In the lab, HgAl2S4 (I-4) shows a volume of 22.07 Å³/atom (diffraction). With DFT (PBEsol), we obtain for defect chalcopyrite HgAl2S4 a volume per atom of 22.1 A^3/atom.
Calculations on Ru3Rh3Ge8 (I-4, no. 82) (pair: Rh Ru) with a learned potential, in random cells that it relaxed and DFT didn't yield an energy of atomic ordering from a machine-learning force field (MLFF) of 0.0 meV/atom.